When HfAgScSe4 in Imma is calculated with PET-OMat-S (machine-learned potential), the bulk modulus is 60 GPa.
We ran r²SCAN on Sc2CdO4 in Fd-3m and found that its bulk modulus is 156 GPa.
We ran r2SCAN+rVV10 on RhCa2Si in R3m and found that its bulk modulus is 36 GPa.
When CdPb5Se6 in C2/m is calculated with PET-OMAD-S (machine-learned potential), the bulk modulus is 50 GPa.
We ran r²SCAN on Ca6O5F in C2/m and found that its bulk modulus is 104 GPa.
Experimentally, Nd2Sn2O7 (Fd-3m) has a bulk modulus of 199.2 GPa (powder, ultrasonic resonance). When pyrochlore neodymium stannate is calculated with r²SCAN, the bulk modulus is 181 GPa.
When Au4CuSi in P-1 is calculated with r²SCAN, the bulk modulus is 128 GPa.
We ran r²SCAN on AuNi4Nb in F-43m and found that its bulk modulus is 231 GPa.
We ran r2SCAN+rVV10 on ordered La2BiSb0.5As0.5 in P2/m and found that its bulk modulus is 58 GPa.
We ran r²SCAN on ordered CuIn0.5Al0.5Se2 in I-4 and found that its bulk modulus is 66 GPa.
When Zn3Co2La2 in C2/m is calculated with r²SCAN, the bulk modulus is 66 GPa.
We ran r²SCAN on Nb3GaO6 in P6_3/mcm and found that its bulk modulus is 174 GPa.
We ran r2SCAN+U on Cr2P2O7 (chromium(II) diphosphate) in C2/m and found that its bulk modulus is 97 GPa.
When Na2TiCl6 in P-3m1 is calculated with r2SCAN+rVV10, the bulk modulus is 24 GPa.
In the lab, LaSn3 (Pm-3m) shows a bulk modulus of 51.5 GPa (295 K, from elastic constants of the neutron phonon dispersion). When L12 lanthanum tristannide in Pm-3m is calculated with r2SCAN+rVV10, the bulk modulus is 62 GPa.
When ZnNa2SiSe4 in I-42m is calculated with r²SCAN, the bulk modulus is 31 GPa.
We ran r2SCAN+rVV10 on In3SbSe2 in I4/mmm and found that its bulk modulus is 60 GPa.
When Na12Co4O25C8Cl3 in P-1 is calculated with r2SCAN+U, the bulk modulus is 49 GPa.
We ran r2SCAN+rVV10 on UO2(SeO3) (uranyl selenite) in P2_1/m and found that its bulk modulus is 35 GPa.
When Ga2BeSiN4 in Pc is calculated with r²SCAN, the bulk modulus is 216 GPa.
We ran r²SCAN on Pt4Ti3Sb4 in I-42m and found that its bulk modulus is 134 GPa.
We ran r²SCAN on Au6MnTi in C2/m and found that its bulk modulus is 152 GPa.
We ran r²SCAN on SrBe2N2 in I4/mcm and found that its bulk modulus is 113 GPa.
We ran GGA-PBEsol on LiRb2OCl in P4/mmm and found that its bulk modulus is 28 GPa.
When Ni8GeSi7 in P-1 is calculated with r²SCAN, the bulk modulus is 176 GPa.
We ran MACE-MPA-0 (machine-learned potential) on PtAlCu10 in P-62m and found that its bulk modulus is 137 GPa.
We ran r²SCAN on Au3O4 in P2_1/c and found that its bulk modulus is 88 GPa.
We ran r²SCAN on PdIrHf2 in C2/m and found that its bulk modulus is 165 GPa.
We ran r²SCAN on CaTi4Ir5 in P4/mmm and found that its bulk modulus is 187 GPa.
We ran r²SCAN on Al3FeTi3Si2 in P-62m and found that its bulk modulus is 132 GPa.
When PdZr2Hf2 in C2/m is calculated with r²SCAN, the bulk modulus is 117 GPa.
When Cu4Hf3 in I4/mmm is calculated with r²SCAN, the bulk modulus is 140 GPa.